NbVNiPt in No. 47 by r2SCAN meta-GGA -> computed band gap with SOC 0.00 eV
4H-carborundum, C self-interstitial next to substitutional Ga on the Si site by r2SCAN meta-GGA (remark: at or just beyond a band edge in HSE06) -> (3+/+) thermodynamic transition level above the valence band edge -0.51 eV
PtAgGa6 in P-6m2 by HSE06 hybrid DFT -> atomic volume 17.6 Å3/atom
amorphous silicon titanium aluminum oxide (Ti/(Si+Ti+Al) = 0.13, Al/(Si+Ti+Al) = 0.08) by r²SCAN+rVV10 (remark: a learned potential made the glass; this method failed its lab check; its conductivities tend to be low) -> Allen–Feldman thermal conductivity κAF at T = 600 K 1.10 W/m-K
Mg2ZrZn in Pmma by r2SCAN meta-GGA -> total magnetic moment per atom 0.00 Bohr magnetons per atom
tetragonal Cu2CdGeSe4(001) on a tetragonal AlGaAs2(001) [zincblende (100)] substrate by r²SCAN+rVV10 -> interface separation energy 1.20 J/m², shortest interatomic distance across the interface 2.33 Å, interfacial dipole energy -0.72 eV
Ge4Se9 in Pca21 by r²SCAN+rVV10 -> ρ_calc 4.38 g/cm^3, signed distance to the hull of all other phases (positive above) 6 meV per atom, cohesive energy per atom 3.39 eV/atom
Cu2GaAlO4 in No. 164 by r2SCAN meta-GGA -> Al 3p electron count per atom (filled states) 0.7, Al 3p-band center vs. VBM (occupied states) -5.87 eV, O 2p electron count per atom (filled states) 5.1, O 2p-band center vs. VBM (occupied states) -5.01 eV
MoO2Br2 (molybdenum dioxydibromide) in No. 9 by r²SCAN + SOC (remark: The undoped crystal's own electrons and holes change the coefficient by 10 μV/K or more up to 10¹⁸ per cm³ at 900 K, and the second set's often at heavier doping and lower temperature too. Those values hang on the gap, and on giving electrons and holes the same relaxation time. r2SCAN usually makes a gap too narrow. HSE06 gives these bands a gap of 1.98 eV) -> ni at 900 K 7.2e+16 per cm³
Y3TaO7 in C2221 by r2SCAN meta-GGA -> electron–LO-phonon coupling constant αe 3.32, polaron binding energy for electrons 253 meV, valence-band Fröhlich constant 3.86, polaron binding energy Ep (holes) 297 meV, m* (hole polaron) 5.2 m₀, mean longitudinal optical phonon energy 73 meV
borcarite Ca4Mg[B4O6(OH)6](CO3)2 by r²SCAN+rVV10 -> b-axis hole effective mass 4.3 m₀, valence-band hole effective mass at an angle of 2° to c 4.9 m₀
LaPdSbH in No. 156 by r2SCAN meta-GGA -> density of states at the Fermi level with spin-orbit coupling 0.21 per eV per atom
WF6 (tungsten(VI) fluoride) in No. 62 by HSE06 hybrid DFT -> computed energy band gap 6.99 eV
Ni3TeO6 (trinickel tellurate) in No. 146, on the r2SCAN+U structure by G0W0 from HSE06 with spin-orbit coupling -> computed energy band gap 4.00 eV [measured: optical gap = 2.6 eV (roughly, the onset of strong interband transitions, at 4.2 and 300 K, from optical transmittance, on a single crystal)]
Ca6PdAg2 in No. 71 by r2SCAN meta-GGA -> ΔEf -0.25 eV/atom
Ba2SrAs4 in No. 43, (101) slab, 2 As termination above Sr, from the bulk band edges by HSE06 hybrid DFT -> surface ionisation energy 4.15 eV